First-principles data

Formula, Space group, System, Functional, Remark, Result, measured
Sc2Zn3Ga3, Pmmm, -, r²SCAN, -, shear modulus 61.7 GPa; modulus of elasticity 150 GPa; transverse contraction ratio 0.22; mass per unit volume 6.25 g cm⁻³; B 88.9 GPa; universal elastic anisotropy (A_U) 0.13, -
BaGa4O7, P63/m, -, r²SCAN, -, coefficient of thermal expansion (CTE) in the a direction at 300 K 7.1 ppm/K; axial thermal expansivity (1/b)(db/dT) at 300 K 7.1 ppm/K; lattice thermal expansion coefficient (1/c)(dc/dT) at 300 K 4.5 ppm/K, -
Ba3PdZn, P21/m, -, r²SCAN, -, C44 8.9 GPa; C55 8.4 GPa; C66 5.5 GPa; C15 0.1 GPa; C25 0.2 GPa; C35 -2.1 GPa, -
NaScTe2, R-3m, -, HSE06, -, electron effective mass m* 0.55 mₑ, -
LaPd2Sn2, P21/m, -, r²SCAN, -, wavelength at the reflectance minimum 450 nm; reflectivity at the dip wavelength 31 %, -
xenotime HoPO4, -, -, LDA, without LO-TO splitting, maximum zone-center phonon frequency (no LO-TO splitting) 1069 1/cm, "highest zone-centre phonon = 1055 cm⁻¹ (295 K, micro-Raman)"
Ca2Cu3In, Fmmm, -, r²SCAN, -, average partial charge on calcium by Bader partitioning 1.39 e; average partial charge on copper by Bader partitioning -0.70 e; average partial charge on indium by Bader partitioning -0.67 e, -
WMoSiGe3, Cm, +1% uniaxial strain parallel to [100], LDA, -, computed band gap 0.00 eV, -